## CaAl2B2O7 (R-3c, hexagonal axes, 72 atoms per cell, single crystal, single-crystal X-ray diffraction)
Measured results
cell volume: 934.4 Å³, or 12.98 Å³ per atom

## BaPdAs2 (Cmcm, 16 atoms per cell, X-ray diffraction)
Measured results
cell volume: 370.8 Å³, or 23.18 Å³ per atom

## EuVO4 (zircon, I41/amd, 24 atoms per cell)
Measured results
cell volume: 333.4 Å³, or 13.89 Å³ per atom

## Eu(Sb3Ru)4 (Im-3, 34 atoms per cell, single crystal, 296 K, single-crystal X-ray diffraction)
Measured results
cell volume: 801.2 Å³, or 23.56 Å³ per atom

## Ba(CrAs)2 (I4/mmm, 10 atoms per cell, Guinier powder XRD)
Measured results
cell volume: 214.3 Å³, or 21.43 Å³ per atom

## Mg3Al8FeSi6 (P-62m, Z = 1, diffraction)
Measured results
cell volume: 300.6 Å³, or 16.70 Å³ per atom

## Ba2MnV2HO9 (P21/m, Z = 2, 293 K, diffraction)
Measured results
cell volume: 407.9 Å³, or 13.60 Å³ per atom